Simulation summary

Crystal  Symmetry  System  Method  Volume [Å^3/atom]  lab value
NH4Ho(SO4)2·H2O  P21/c  -  r²SCAN  9.9  volume 10.07 Å³/atom (296 K, diffraction)
Zn3O2S  P61  -  r2SCAN+rVV10  13.8  -
Sr3CaMn2FeO10  I4mm  -  r2SCAN+U  11.7  -
La2Ir3CuGa4  P-4m2  -1% biaxial strain in the (110) plane  HSEsol  18.4  -
GeBi4Te7  P-3m1  -  optB86b-vdW  33.3  -
orthorhombic LaMnO3  -  -  r²SCAN  12.0  volume 12.12 Å³/atom (diffraction)
Al3BNP3  Cm  -  optB88-vdW  15.9  -
Ti5CrMn6  Immm  at 7.5 GPa  CHGNet 0.3.0 (machine-learned potential)  12.4  -
Ce2Br5  P21/m  -  r2SCAN+U  32.8  -
C4Br4S3  P-1  at 3 GPa  rVV10  19.6  -
Mg2MnWN4  Pmn21  -  HSE06  12.9  -
GeBrF3  Cmc21  at 3 GPa  r2SCAN+D3(BJ)  16.8  -
TlCeS2  R-3m  -  r2SCAN+rVV10  28.1  -
Ag5BiSeS3  P-1  -  r2SCAN+rVV10  20.9  -
ZnP4  P21/c  -  LAK  19.2  -
C10H8N2S2  P21/c  at 1 GPa  SevenNet-0+D3(BJ) (machine-learned potential)  9.5  C10H8N2S2 (P21/c) at ambient pressure: volume 10.94 Å³/atom (153 K, diffraction)
Ga4AlInN6  Cmmm  +1.6% uniaxial strain along [001]  PBEsol  9.9  -
Ti3Mo5  Imm2  -  HSE06  15.6  -
open-framework Si (Si24)  Cmcm  -  HSE06  21.6  Si (Fd-3m): volume 20.02 Å³/atom (298 K, diffraction)
La2PtAgZn4  Amm2  -  r²SCAN  20.2  -
Mg2Cd5Se2Te5  R3m  -  PBEsol  32.0  -
Ti6GeSb  Amm2  1 + 1 superlattice  PET-OMat-S (machine-learned potential)  17.0  -
Hg4SSeTe2  R3m  -  PET-OMat-S (machine-learned potential)  32.9  -
ZrNbVW  F-43m  -  mBEEF  16.7  -